DFT results

formula & space group & case & theory & remark & result & measured \\
\hline
monazite-type LaAsO4 & P21/c & - & DFT-r2SCAN & - & mean phonon frequency ⟨ω⟩ for La atoms 129 cm^-1; mean phonon frequency ⟨ω⟩ for As atoms 333 cm^-1; mean phonon frequency ⟨ω⟩ for O atoms 441 cm^-1 & - \\
Rb$_3$SrZn$_2$F$_9$ & P-3m1 & - & DFT-HSE06 & - & calculated bandgap energy 7.08 eV & - \\
NiPt$_3$ & P6$_3$/mmc & (0001) facet, NiPt$_3$-terminated, with NiPt$_3$ beneath & DFT-r2SCAN & - & specific surface energy 1.58 J/m2 & - \\
ScCo4Ge6 & I-42m & - & the RPA on formation and cohesion (on r²SCAN's orbitals) & - & E$_{coh}$ (RPA) 4.29 eV atom⁻¹ & - \\
La$_2$Rh$_3$PtGa$_4$ & P-4m2 & - & DFT-r2SCAN & - & Im ε$_{inter}$ at ħω = 3 eV 12; Im ε$_{inter}$ at ħω = 5 eV 6.5 & - \\
K$_2$Ni(H$_2$P$_2$O$_7$)$_2$·2H$_2$O & P-1 & - & r²SCAN+U & without LO-TO splitting & highest phonon wavenumber at q = 0 (without LO–TO splitting) 3427 cm^-1 & - \\
Ca2V2O7 & P-1 & - & GW (G0W0@r²SCAN) & - & calculated min. direct gap 5.20 eV; Z$_{VBM}$ 0.74; spectral weight of the quasiparticle peak at the CBM 0.73 & band gap 2.67 eV (powder, UV-visible absorption edge) \\
Nb$_4$AlC$_2$ & P6$_3$/mmc & - & derived from r²SCAN and from the RPA on formation and cohesion (on r²SCAN's orbitals) & - & RPA–DFT formation energy discrepancy 0.012 eV atom⁻¹ & - \\
La2NiIr4P3 & P-4m2 & - & DFT-r2SCAN & - & magnetic moment on the nickel atom 0.47 μ_B & - \\
Rh$_4$CuAl$_3$ & Pmmm & - & DFT-r2SCAN & - & EFG V$_{zz}$ (Cu) 1.05 ×10²¹ V/m²; η of the EFG at Cu 0.20; Cu quadrupolar coupling constant C$_Q$ (absolute value) 5.60 MHz; highest nuclear quadrupole resonance frequency of copper 2.82 MHz & - \\
DyHg & Pm-3m & - & DFT-r2SCAN & - & 5d-projected electron count per Dy site in the occupied bands 2.4; normalized first moment of the occupied Dy 5d projected density of states about E$_F$ -2.20 eV; 5d-projected electron count per Hg site in the occupied bands 9.8; normalized first moment of the occupied Hg 5d projected density of states about E$_F$ -7.83 eV & - \\
CaO$_2$ & C2/c & - & DFT-r2SCAN & - & maximum phonon frequency 892 cm^-1; average phonon frequency ⟨ω⟩ 339 cm^-1; Θ$_D$ from the first moment of the phonon DOS 651 K; max. phononic bandgap width 388 cm^-1; zero-point energy (ZPE) 63.1 meV atom⁻¹; constant-volume specific heat capacity at 298 K 0.825 kJ/(kg K) & - \\
Mg$_2$Sc$_2$O$_5$ & P6$_3$/mmc & - & DFT-PBEsol & - & volume per atom 12.2 Å³ per atom & - \\
Zr$_2$Cr$_3$Ir & Cmcm & - & DFT-r2SCAN & - & crystallographic density D$_x$ 8.99 g/cc & - \\
post-perovskite Fe$_2$O$_3$ & - & - & r²SCAN+U & - & density of states effective mass for electrons 2.2 m_0; CB effective density of states at 300 K 8.4e+19 cm^-3; energy difference from the first conduction band to the next with the same spin 0.00 eV; exchange splitting between the conduction band minima of the two spin channels 0.04 eV; m$_h$ 1.0 m_0; m*$_{DOS}$,h 0.99 m_0 & - \\
Ni$_2$SiO$_4$ & Fd-3m & under uniaxial strain of -0.5% in the [111] direction & DFT-HSE06 & - & volume per atom 9.3 Å³ per atom & unstrained Ni2SiO4 (Fd-3m): volume 9.30 Å³/atom (293 K, diffraction) \\